{"compound": "TaNi₂", "space_group": "Cmmm, No. 65", "method": "SevenNet-0 (machine-learned potential)", "cell volume per atom [Å^3/atom]": 13.0, "observed": "TaNi2 (I4/mmm): volume = 13.11 Å³/atom (diffraction)"}
{"compound": "Y3Mg3NiPt2", "space_group": "P-62m", "method": "r2SCAN", "resistivity × MFP, worst axis [×10⁻¹⁶ Ω m²]": 26.4}
{"compound": "CaMoN₂", "space_group": "P6₃/mmc, No. 194", "method": "r2SCAN shifted to the HSE06 gap", "computed onset energy in excess of the band gap E_g [eV]": 1.27, "direct absorption onset at α = 10 μm⁻¹ [eV]": 2.22, "α_direct at λ = 589 nm [per μm]": 5.4, "ideal solar cell efficiency η (thickness L = 0.5 μm, direct absorption) [%]": 3.7}
{"compound": "La₃InS", "space_group": "Pm3̄m, No. 221", "method": "LDA", "lowest zone-center optical phonon frequency (negative if imaginary) [cm⁻¹]": 37.36}
{"compound": "MgTiZn₄", "space_group": "Pmmm, No. 47", "method": "r2SCAN", "cell volume per atom [Å^3/atom]": 15.6}
{"compound": "K₃MnCrO₈", "space_group": "R3m, No. 160", "method": "r2SCAN + SOC", "remark": "The undoped crystal's own electrons and holes change the coefficient by 10 μV/K or more up to 10¹⁹ per cm³ at 900 K, and the second set's often at heavier doping and lower temperature too. Those values hang on the gap, and on giving electrons and holes the same relaxation time. r2SCAN usually makes a gap too narrow. HSE06 gives these bands a gap of 2.05 eV", "thermoelectric power of the undoped crystal at 600 K with density-of-states scattering [μV/K]": 857, "thermoelectric power of the undoped crystal at 900 K with density-of-states scattering [μV/K]": 570}
{"compound": "Ba₂AgAuSb₂", "space_group": "Pc, No. 7", "method": "r2SCAN", "shortest Sb nearest-neighbour distance [angstrom]": 2.755, "longest center-to-vertex distance in the Sb coordination polyhedron [angstrom]": 2.783}
{"compound": "FeInO₃", "space_group": "R3m, No. 160", "method": "r2SCAN", "energy lowering from the most stable collinear to a spiral spin structure [meV per magnetic atom]": 10.8, "turn angle per unit length of the magnetic spiral [° per nm]": 359, "modulation period of the spiral spin structure [angstrom]": 10, "spin-spiral turn angle between the closest neighbors that turn, measured from collinear alignment [degrees]": 61}